[DFT-r2SCAN] PdAgAuSn2 intermetallic (P4/nmm, tetragonal): (ρλ)_max (worst transport axis) = 15.1 ×10⁻¹⁶ Ω m²
[DFT-HSE06] Cu2TeF6 (P-31m, trigonal): computed direct band gap = 2.736 eV
[r2SCAN+rVV10] C9H10NO9Sm (P-1, triclinic): elastic stiffness constant C45 = -5.1 GPa, elastic stiffness constant C46 = -0.2 GPa, elastic stiffness constant C56 = -2.1 GPa
[DFT-r2SCAN] 3R-Ni19Pr5: ħω_p = 2.49 eV, RMS Fermi velocity = 2.24 ×10⁵ m/s, ρ_0 × λ = 19.5 ×10⁻¹⁶ Ω m², minimum plasma frequency = 2.00 eV, ω_p,max = 2.70 eV, best-axis ρλ = 17.0 ×10⁻¹⁶ Ω m²
[DFT-r2SCAN] B20 PtAl (P213): computed band gap including spin-orbit coupling = 0.00 eV [measured: band gap 0 eV (cubic chiral B20 (FeSi type), metallic, no gap)]
[r2SCAN+rVV10] SnMgGe2O6 (R3, rhombohedral): electron effective mass = 0.34 m_0
[DFT-r2SCAN] Sr2Cu2ZrS5 (C2/m), at 300 K: median heat-carrier speed in the most thermally conductive direction = 1.9 km/s, median τ_ph (heat carriers, highest-κ direction) = 3.9 ps
[DFT-r2SCAN] HoAgPb intermetallic (P6_3mc, hexagonal): ħω_p = 1.98 eV, RMS Fermi velocity = 5.44 ×10⁵ m/s, ρ_0 × λ = 74.7 ×10⁻¹⁶ Ω m², minimum plasma frequency = 1.39 eV, ω_p,max = 2.22 eV, best-axis ρλ = 61.7 ×10⁻¹⁶ Ω m²
[r2SCAN+U+rVV10] cadmium manganese chloride Cd5Mn3Cl16 (Cm, monoclinic): formation enthalpy = -1.45 eV atom⁻¹
[DFT-r2SCAN] Sc3NiZn2 intermetallic (P4/mmm, tetragonal): Δ_SC = 0.099 meV, London penetration length = 50 nm, coherence length = 680 nm, electronic specific heat coefficient γ including electron-phonon enhancement = 14 mJ/(K² mol of formula units), N(E_F) for both spins = 0.68 per eV per atom, ħω_p = 4.8 eV
[DFT-r2SCAN] gold indium antimonide Au5InSb (P4/mmm, tetragonal): computed band gap including spin-orbit coupling = 0.00 eV
[DFT-r2SCAN] Sr2Ca3Mg4 intermetallic (P-3m1, trigonal): mean net atomic charge of Sr from Bader analysis = 1.12 e, mean net atomic charge of Ca from Bader analysis = 1.13 e, mean net atomic charge of Mg from Bader analysis = -1.41 e
[r2SCANh] MoNa4N2O2 (P-1, triclinic), neutral molybdenum monovacancy, 36 atoms per supercell: computed max. energy gap near E_F = 2.573 eV, computed E_LUMO − E_HOMO = 2.573 eV
[derived from diffusion Monte Carlo on cohesion (with LDA's fixed nodes) and from the RPA on formation and cohesion (on r2SCAN's orbitals)] Ba2P7Br (P2_1/m, monoclinic): RPA underestimation of the cohesive energy = 0.04 eV atom⁻¹
[DFT-r2SCAN] Sc2OS (R3m, rhombohedral): compression modulus = 132 GPa
[DFT-r2SCAN] Cu2NaPSe4 (I-42m, tetragonal): electron effective mass in the ab plane = 0.24 m_0, electron effective mass along c = 0.20 m_0
[r2SCAN+rVV10] Fm-3m GeTe(110) on Cmcm AgCuS(010): work of separation = 0.46 J/m2, minimum interfacial distance = 2.45 Å
[DFT-PBEsol] Hg3Cd2S3Se2 (Imm2, orthorhombic), +2.4% biaxial strain parallel to (001), zero out-of-plane strain (remark: doubtful: two programs disagree under PBEsol): elastic strain energy = 10.75 meV atom⁻¹
[r2SCAN+rVV10] thallium yttrium bismuth sulfide Tl3Y2BiS6 (C2/m, monoclinic): hole effective mass at 3° from the normal to the ab plane = 0.29 m_0, effective hole mass along a direction 3° from the a axis = 0.62 m_0, hole effective mass along b = 0.64 m_0
[SevenNet-l3i5 (machine-learned potential)] BaPd2Zn (Pmmn) (remark: without LO-TO splitting): highest Γ-point phonon frequency = 225 1/cm
[r2SCAN+rVV10] C12H7FeNO3S3 (P2_1, monoclinic): average atomic basin volume of nitrogen from Bader analysis = 11.7 Å³, average atomic basin volume of hydrogen from Bader analysis = 6.6 Å³, average atomic basin volume of iron from Bader analysis = 10.2 Å³, average atomic basin volume of carbon from Bader analysis = 10.3 Å³, average atomic basin volume of oxygen from Bader analysis = 20.1 Å³, average atomic basin volume of sulfur from Bader analysis = 26.6 Å³
[DFT-r2SCAN] Sc3NiIr2Al3 intermetallic (P-62m, hexagonal): spectral width of the indefinite-permittivity range = 0.00 eV, mean interband ε″ (800–2500 nm) = 43
[DFT-r2SCAN] NaTi6O12 (C2/m), no spin: computed E_g = 0.00 eV
[rVV10] 1T-TaS2 (P-3m1), -1.2% biaxial strain in the (0001) plane: DOS within ~0.2 eV of E_F = 0.500 states/eV per atom, average Fermi velocity = 5.241 10⁵ m/s, elastic strain energy = 3.258 meV atom⁻¹, avg. in-plane stress (+ = tension) = -2.278 GPa
[DFT-r2SCAN] GaxFe1−xP (x = 0.625) (F-43m, cubic), random mixed crystal: volume per atom = 19.8 A^3/atom
[DFT-r2SCAN] potassium lutetium boride K3LuB24 (Amm2, orthorhombic): Lu-site V_zz = -5.96 ×10²¹ V/m², EFG asymmetry parameter η at the Lu site = 0.72, absolute value of eQV_zz/h at the lutetium nucleus = 503 MHz, position of the highest-frequency peak in the lutetium NQR spectrum = 102 MHz
[DFT-r2SCAN] niobium rhodium phosphide NbRhP (P-62m, hexagonal): optical reflectivity R at 450 nm = 47 %, optical reflectivity R at 550 nm = 47 %, optical reflectivity R at 633 nm = 58 %, optical reflectivity R at 650 nm = 57 %
[DFT-r2SCAN] C6H4Br2O (P2_1/c, monoclinic): non-SOC r2SCAN band gap = 3.86 eV
[DFT-HSE06] CdTe1−xSx (x = 0.514) (F-43m, cubic), random mixed crystal: computed band gap including spin-orbit coupling = 1.39 eV, computed bowing parameter b of the energy gap = 1.23 eV, band gap bowing with SOC = 1.39 eV
[DFT-HSE06] CoS6F2 (P-1): computed E_g = 2.38 eV
[r2SCAN+rVV10] thallium americium sulfide Tl3AmS3 (P2_1/m, monoclinic): density of states at the Fermi level with spin-orbit coupling = 0.43 per eV per atom
[DFT-HSE06] lithium lanthanum gold oxide LiLa4AuO8 (Cmmm, orthorhombic): computed E_g = 3.37 eV